ordered YTe0.25Se0.25S0.5 in #10 by DFT-r2SCAN -> N_4d(EF) of Y in states/(eV·Y atom) 0.51, N_5s(EF) of Te in states/(eV·Te atom) 0.004, N_5p(EF) of Te in states/(eV·Te atom) 0.065, N_4p(EF) of Se in states/(eV·Se atom) 0.049, N_3p(EF) of S in states/(eV·S atom) 0.031
RbTl2InBr6 in #148 by r2SCAN+rVV10 shifted to the HSE06 gap -> static index of refraction (electronic only) 1.92, high-frequency dielectric constant 3.68, refractive index n (λ = 589 nm) 1.98, birefringence Δn at long wavelengths 0.016, Δn at 589 nm 0.018, V-number 20
KTl2TiBr6 in #2 by r2SCAN+U+rVV10 -> paramagnetic Curie–Weiss temperature 0.050 K
Sr3AuGa3Ge2 in P-62m by DFT-r2SCAN -> resistivity–mean free path product along the worst axis 45.4 ×10⁻¹⁶ Ω m²
a-Hf0.8Sc0.2O1.9–GaN interface by dielectric-dependent PBE0 (remark: a learned potential made the glass) -> computed Eg,ins 6.233 eV
ZrI3 in #59 by r2SCAN+rVV10 -> a 6.627 Å, lattice parameter b 12.664 Å, c-axis length 7.317 Å [measured: a = 6.679, b = 12.594, c = 7.292 Å (293 K, diffraction, on the paper's own axes)]
C18H12ClN2O2Rh in #2 by r2SCAN+rVV10 -> 2p orbital population per C atom (occupied states) 2.7, normalized first moment of the occupied C 2p projected density of states about the VBM -5.51 eV, 2p orbital population per O atom (occupied states) 4.4, normalized first moment of the occupied O 2p projected density of states about the VBM -7.27 eV, 3p orbital population per Cl atom (occupied states) 5.6, normalized first moment of the occupied Cl 3p projected density of states about the VBM -2.51 eV
Hf3ZrGe2 in Fmm2 by DFT-r2SCAN -> reflectivity for light of wavelength 450 nm 45 %, reflectivity for light of wavelength 550 nm 45 %, reflectivity for light of wavelength 633 nm 47 %, reflectivity for light of wavelength 650 nm 48 %
DyPt2Si in #62 by DFT-r2SCAN -> electrical resistivity at 300 K 68.0 uOhm cm
sphene (CaTiSiO5) in #15, Fe_Ti by DFT-HSE06 -> charge-state transition level (1+/0) referenced to the VBM 0.73 eV, charge-state transition level (1+/0) under the CBM 3.96 eV, charge-state transition level (0/1-) referenced to the VBM 1.60 eV, charge-state transition level (0/1-) under the CBM 3.09 eV, charge-state transition level (1-/2-) referenced to the VBM 4.25 eV, charge-state transition level (1-/2-) under the CBM 0.44 eV
SrZr3O4F6 in #225 by DFT-r2SCAN -> shear modulus μ 68.8 GPa, modulus of elasticity 182 GPa, negative ratio of transverse to axial strain 0.32, volumetric mass density 5.49 g/cm3, K 170 GPa, A^U 0.04
scheelite LuNbO4 in I41/a, (001) surface, 10.7 Å film by DFT-r2SCAN -> computed direct band gap 4.070 eV
Sb2S3 in C2/m, holes by HSE06 with spin–orbit coupling -> largest ratio of power factor to scattering time at room temperature 6.9 ×10¹⁰ W/(m K² s), largest ratio of power factor to scattering time at 600 K 20 ×10¹⁰ W/(m K² s), largest ratio of power factor to scattering time at 900 K 31 ×10¹⁰ W/(m K² s)
Co3Zn22 in #12 by DFT-r2SCAN -> intraband plasma frequency 3.70 eV, vF,rms 4.45 ×10⁵ m/s, ρλ 17.1 ×10⁻¹⁶ Ω m², lowest Drude plasma frequency 3.50 eV, maximum Drude plasma frequency 3.87 eV, resistivity scaling figure of merit ρλ for the best axis 15.9 ×10⁻¹⁶ Ω m²
SrTiO3(100) (Pm-3m)/La2O3(0001) (P-3m1) stack by r2SCAN+rVV10 -> separation work 1.52 J/m^2, shortest nearest-neighbour distance across the interface 1.86 Å, interfacial dipole 0.488 eV
Sr2HfIrO6 in #12 by DFT-r2SCAN (remark: has imaginary modes; without LO-TO splitting) -> highest Γ-point phonon frequency 831 cm-1
Ca3AgIn3Sn2 in #189 by DFT-r2SCAN (remark: metallic, and in good metals electrons carry most of the heat) -> ratio of bulk modulus to shear modulus 1.60, longitudinal sound velocity vL 3.98 km s⁻¹, transverse elastic wave velocity vt 2.32 km s⁻¹, average sound velocity 2.58 km s⁻¹, ΘD 258 K, minimal lattice thermal conductivity (k_min) 0.54 W m⁻¹ K⁻¹
ordered Hf0.75Zr0.25O2 in #166 by DFT-PBEsol -> computed direct band gap 3.662 eV
monoclinic ZrO2 in #14, nearest-neighbor Si_Zr–C_O pair by DFT-r2SCAN -> complex binding energy for C_O^3+ + Si_Zr^0 → (C_O-Si_Zr)^3+ (> 0 is attractive) 2.68 eV, complex binding energy for C_O^2+ + Si_Zr^0 → (C_O-Si_Zr)^2+ (> 0 is attractive) 2.87 eV, complex binding energy for C_O^2- + Si_Zr^0 → (C_O-Si_Zr)^2- (> 0 is attractive) 1.02 eV
LiSrGaN2 in C2/m, at 600 K by DFT-r2SCAN -> frequency below which phonons contribute 50% of κL in 100 nm grains 61 cm-1, frequency below which phonons contribute 90% of κL in 100 nm grains 190 cm-1
FrInTe2 in P63/mmc by DFT-r2SCAN -> mean atomic volume 38.8 Å³/atom
Y3ScO6 (111) in #206 by DFT-r2SCAN -> surface IP 5.73 eV
beta-Ni2As2O7 in #12 by r2SCAN+U shifted to the HSE06 gap -> direct-transition absorption onset at α = 1 × 10⁴ cm⁻¹ 4.96 eV, computed onset energy in excess of the band gap Eg 0.31 eV, direct-transition absorption onset at α = 10 × 10⁴ cm⁻¹ 5.54 eV, direct absorption coefficient at 589 nm 0.00 per μm, theoretical maximum power conversion efficiency of a 0.5 μm thick solar cell from direct absorption 0.0 %
ScHfZn6 in #38 by DFT-r2SCAN -> 400–700 nm absorption cross section per volume of a sphere in water in the small-particle limit 17 μm²/μm³, 700–1350 nm absorption cross section per volume of a sphere in water in the small-particle limit 5.5 μm²/μm³
HoOH in F-43m by DFT-PBEsol -> a 5.218 Å, volumetric mass density 8.507 g/cm3, nearest-neighbor distance averaged over all atoms 2.259 Å, mean bond length at the Ho site for 8-fold coordination 2.259 Å [measured: a = 5.276 Å (powder diffraction)]
Hf2ZrIr6Pt3 in #12 by DFT-r2SCAN -> volumetric mass density 19.45 g/cm3, nearest-neighbor distance averaged over all atoms 2.789 Å, a 9.645 Å, lattice parameter b 5.639 Å, c-axis length 6.864 Å, cell angle beta (conventional cell) 91.04 degrees
Sr3W2N6 in #139 by DFT-r2SCAN -> mean atomic volume 14.8 Å³/atom
CuTeSe in #198 by DFT-r2SCAN (remark: metallic, and in good metals electrons carry most of the heat) -> ratio of bulk modulus to shear modulus 2.70, longitudinal sound velocity vL 3.67 km s⁻¹, transverse elastic wave velocity vt 1.83 km s⁻¹, average sound velocity 2.05 km s⁻¹, ΘD 219 K, minimal lattice thermal conductivity (k_min) 0.52 W m⁻¹ K⁻¹
tetragonal perovskite BaTiO3 by DFT-r2SCAN -> incompressibility 115 GPa [measured: bulk modulus 162 GPa]
NaClO2·3H2O in P-1 by r2SCAN and r2SCAN+rVV10 -> maximum polar LO phonon wavenumber 3641 cm-1
Ba5SrZn6 in #65 by DFT-r2SCAN -> N_5d(EF) of Ba in states/(eV·Ba atom) 0.88, N_4d(EF) of Sr in states/(eV·Sr atom) 0.71, N_3d(EF) of Zn in states/(eV·Zn atom) 0.005
La4AgTe3 in #13 by r2SCAN+rVV10 -> formation energy per atom -1.40 eV per atom